First-principles data

AuCu3-type LaPd₃
functional: r²SCAN
atomic volume: 18.5 Å^3/atom
measured: volume 18.89 Å³/atom (diffraction)

Ca2MnAs2 (space group Cmc21)
functional: r²SCAN
atomic volume: 24.4 Å^3/atom